Simulation summary

formula & symmetry & system & theory & remark & result & expt. \\
\hline
ZnTi6N4 & Cmcm & - & DFT (r2SCAN) & - & unscreened plasma energy of free electrons 2.69 eV; least unscreened plasma energy over polarisations 1.93 eV; lowest plasmon 16.24 eV; plasmonic quality −ε1/ε2 at 633 nm 0.12; sunlight absorbed by an opaque piece 43 %; daylight through a 10 nm film 25 % & - \\
brannerite-type magnesium metavanadate & - & - & hybrid DFT (HSE06) & - & theoretical band gap 4.17 eV & - \\
Ga2 In1 Mo1 O6 & C2/c & - & r2SCAN+U & - & formation energy -2.04 eV per atom & - \\
KMgAlH6 & P312 & - & DFT (r2SCAN) & - & field gradient Vzz (K) -1.98 ×10²¹ V/m²; field gradient's asymmetry (K) 0.00; quadrupole coupling size (K) 2.88 MHz; highest NQR line (K) 1.44 MHz; field gradient Vzz (Mg) 0.53 ×10²¹ V/m²; field gradient's asymmetry (Mg) 0.00 & - \\
Ba2Pd3AgSb4 & P-4m2 & neutral B interstitial, 30-atom cell, from the pure elements & DFT (PBEsol) & - & formation energy 1.75 eV & - \\
Al3 Fe8 & R$\bar{3}$m & - & DFT (r2SCAN) & - & log moment slope with log volume 0.91; hydrostatic bulk modulus 140 GPa & - \\
C4 Fe1 O4 & Ibam & - & r2SCAN+rVV10 & - & hole mass (harmonic mean over directions) 2.742 m_e & - \\
Heusler Co$_{2}$FeIn & - & - & DFT (r2SCAN) & - & density 9.134 g/cm³; mean distance to the nearest neighbour 2.573 Å; lattice constant a 5.942 Å; mean distance from the In site to its 8 nearest neighbours 2.573 Å & a = 5.716 Å (diffraction) \\
monolayer platinum diselenide stacked on monolayer ZnPS$_{3}$ & - & - & r2SCAN+rVV10 & - & binding energy 14.30 meV/Å²; spacing 3.477 Å; interface dipole 0.125 eV & - \\
KTi5Se8 & C2/m & - & DFT (r2SCAN) & - & electrons per atom (filled shells, K 3p) 6.0; band centre from the Fermi level (filled shells, K 3p) -15.15 eV; electrons per atom (filled shells, Ti 3d) 2.8; band centre from the Fermi level (filled shells, Ti 3d) -2.58 eV; electrons per atom (filled shells, Se 4p) 4.7; band centre from the Fermi level (filled shells, Se 4p) -3.67 eV & - \\
CuGaSe$_{2}$ (copper gallium diselenide) & P$\bar{4}$m2 & temperature: 300 & hybrid DFT (HSE06) & - & lattice thermal conductivity along c at 300 K by the Boltzmann equation in HSE06 6.58 W/(m K) & - \\
Mn2 O8 V3 & P4$_{3}$32 & - & Meep, on r2SCAN+U with the gap of HSE06 & - & wire-grid extinction ratio at 193 nm 36.0 dB; wire-grid transmittance at 193 nm 29 % & - \\
Ca2 Ga2 O5 & Ima2 & - & DFT (r2SCAN) & signs depend on the cell's orientation & piezoelectric strain coefficient (d15) -4.7 pC/N; piezoelectric strain coefficient (d24) -0.4 pC/N; piezoelectric strain coefficient (d31) -5.9 pC/N; piezoelectric strain coefficient (d32) -0.1 pC/N; piezoelectric strain coefficient (d33) 6.1 pC/N & - \\
ordered ZnGeAs$_{1.5}$P$_{0.5}$ & C2 & - & DFT (r2SCAN) & - & formation energy -0.24 eV per atom & - \\
ordered Cd$_{0.375}$Hg$_{0.625}$O & P1 & at a pressure of 2 GPa & r2SCAN+D3(BJ) & - & lattice constant a 6.054 Å; lattice constant b 6.089 Å; lattice constant c 6.723 Å; density 10.66 g/cm³; mean distance to the nearest neighbour 2.123 Å; shortest distance from Cd to its first shell of neighbours 2.272 Å & - \\
Ga2 Pt5 Sr1 & Immm & - & DFT (r2SCAN) & - & colour CIELAB (L*) 81; colour CIELAB (a*) 0.00; colour CIELAB (b*) -2; colour CIELAB (C*) 2 & - \\
BiTe2Br4 & P-1 & - & PET-OMat-S+D3(BJ) (machine-learned potential) & - & volume 35.6 Å³ per atom & - \\
Mg2 Zn1 & I4/mcm & - & DFT (r2SCAN) & - & formation energy -0.08 eV per atom & - \\
Al1 F6 Tl1 V1 & Imma & - & r2SCAN+U & - & sizes of spin moments (with spin-orbit coupling, V) 2.26 μB & - \\
Ca2CrSbO6 & P21/m & - & r2SCAN+U & - & bulk modulus 173 GPa & - \\
La2PtCu3 & Pmm2 & - & DFT (r2SCAN) & - & shear modulus 15.0 GPa; Young's modulus 42.6 GPa; Poisson ratio 0.41; density 8.68 g/cm³; hydrostatic bulk modulus 80.8 GPa; universal anisotropy index 1.4 & - \\
MgZrCl6 & P-31c & - & a hybrid's calculation of manganese's light (HSE06 ΔSCF on r2SCAN+U's structure, scaled to measurement) & - & energy of Mn²⁺'s emission 1.89 eV & - \\
rocksalt lithium chloride & Fm$\bar{3}$m & - & r2SCAN+D3 & - & longitudinal speed of sound 5.79 km/s; transverse speed of sound 3.49 km/s; Debye temperature 454 K & longitudinal speed of sound 5.17 km/s (rock salt, 300 K, Hill average of single-crystal constants, ultrasonic pulse), transverse speed of sound 3.06 km/s (at 298 K), Debye temperature 422 K (calorimetric, limit T to 0 K) \\
TeO3 & R-3c & Cl on O's site & r2SCAN with HSE06 band edges & further charges may be stable & transition level above valence band (+1/0) 2.88 eV; transition level below conduction band (+1/0) 0.05 eV & - \\